Simulation summary

Formula, Space group, Case, Functional, Remark, Result, expt.
LuCrF6, Fm-3m, -, r2SCAN+U, -, formation energy -3.69 eV/atom, -
melt-quenched amorphous Ge33.33O66.67 (at.%), -, electrons trapped by the film itself, HSE06, this method missed its lab check; a learned potential made the glass, standard deviation over sites of the vertical level above valence band (charge -1 to 0) 0.66 eV; standard deviation over sites of the vertical level above valence band (charge -2 to -1) 0.77 eV, -
GdPd2SiGe, Cmcm, -, SevenNet-0 (machine-learned potential), -, bulk modulus 117 GPa, -
Ti6In2Si, P-62m, -, r²SCAN, -, states at the Fermi level per eV per atom of its element (Ti 3d) 0.88; states at the Fermi level per eV per atom of its element (In 5s) 0.023; states at the Fermi level per eV per atom of its element (In 5p) 0.18; states at the Fermi level per eV per atom of its element (Si 3p) 0.089, -
Sr3SbBO3, P63/mmc, "antimony vacancy, in the growth that favours it most", r2SCAN with HSE06 band edges, -, formation energy with Fermi level at valence band top (charge +2) -0.80 eV; formation energy with Fermi level at valence band top (charge +1) 0.03 eV; formation energy with Fermi level at valence band top (charge 0) 2.44 eV; formation energy with Fermi level at valence band top (charge -1) 5.21 eV, -
CdSe, Fm-3m, -, B3LYP, -, volume 24.3 Å³/atom, CdSe (P63mc): volume 28.05 Å³/atom (diffraction)
"GaSb/CdSe heterostructure, (110) orientation, at the in-plane lattice constant of CdSe", -, -, HSE06 with spin–orbit coupling, -, hole barrier from the first layer into the second 1.482 eV; computed first layer's gap 0.577 eV; computed second layer's gap 1.387 eV, -
Ta5Ga2N, I4/mmm, (103) surface, r²SCAN, -, work function 3.67 eV, -
Y2Ga3Ge, Pmm2, -, r²SCAN, -, states at the Fermi level per eV per atom of its element (Y 4d) 0.58; states at the Fermi level per eV per atom of its element (Ga 4s) 0.012; states at the Fermi level per eV per atom of its element (Ga 4p) 0.13; states at the Fermi level per eV per atom of its element (Ge 4s) 0.011; states at the Fermi level per eV per atom of its element (Ge 4p) 0.099, -
pseudocubic Si3P4, P-43m, phosphorus-site germanium, HSE06, -, transition level above valence band (+1/0) 0.49 eV; transition level below conduction band (+1/0) 0.53 eV, -
Ca2Pd5Au4, Fmmm, -, r²SCAN, -, plasma frequency 3.99 eV; rms Fermi velocity 5.47 ×10⁵ m/s; resistivity times mean free path 18.2 ×10⁻¹⁶ Ω m²; lowest plasma frequency 3.13 eV; highest plasma frequency 4.92 eV; resistivity times mean free path along best axis 13.2 ×10⁻¹⁶ Ω m², -
double perovskite LiSr2ReO6, I4/m, -, r2SCAN+rVV10, -, shear modulus 43 GPa; Young's modulus 114 GPa, -
PbFe2PaO8, I-4m2, -, r2SCAN+U, -, field gradient Vzz (Pb) 30.1 ×10²¹ V/m²; field gradient's asymmetry (Pb) 0.00, -
Rh2TiIn, P4/mmm, -, r²SCAN, -, "electrons per atom (filled shells, Rh 4d) 8.4; band centre from the Fermi level (filled shells, Rh 4d) -3.09 eV; electrons per atom (filled shells, Ti 3d) 2.7; band centre from the Fermi level (filled shells, Ti 3d) -3.09 eV; electrons per atom (filled shells, In 5s) 1.0; band centre from the Fermi level (filled shells, In 5s) -6.93 eV", -
K13Cu15Te14, P3, -, HSE06+D3, -, density 4.85 g/cm³; energy above competing phases 35 meV/atom, -
CsK4CuO2Se, P4/mmm, -1.5% uniaxial strain along [001], PBEsol, -, lowest optical phonon at the zone centre (negative if imaginary) 50.63 cm⁻¹, -
ZrTi3, P63/mmc, (11-22) surface, r²SCAN, -, surface energy 2.12 J/m2, -
AgInSnTe4, I-4, at 600 K, r2SCAN+rVV10, -, lattice thermal conductivity 0.92 W/(m K); isotopically pure lattice thermal conductivity 0.92 W/(m K); lattice thermal conductivity in 100 nm grains 0.71 W/(m K); lattice thermal diffusivity 0.76 mm²/s; isochoric heat capacity 1.21 MJ/(m³ K); heat capacity weighted anharmonic linewidth percent of frequency 4.3, -
BiIn2IrO8, Cmmm, -, r²SCAN, without LO-TO splitting, highest zone-center phonon 750 cm-1, -
PdNi2AgIn2, Cmmm, -, HSE06, doubtful: it includes the strain energy of another functional's geometry, formation energy -0.11 eV/atom, -
K2MoI4Cl2, C2/m, -, r2SCAN+U+rVV10, -, electron mass (at 9° from a) 1.4 m_e; electron mass (along b) 2.2 m_e; electron mass (at 9° from the normal to the ab plane) 2.7 m_e, -
C2H6KNO4S2, P21/c, -, HSE06, -, computed band gap 7.24 eV, -
NaBa2AgBr6, R3, at 0.5 GPa, HSE06, -, computed band gap 4.36 eV, -
ordered Ba0.5Ca0.5, Cmmm, on the lattice of BaSr, HSE06, -, lowest optical phonon at the zone centre (negative if imaginary) 40.30 cm⁻¹, -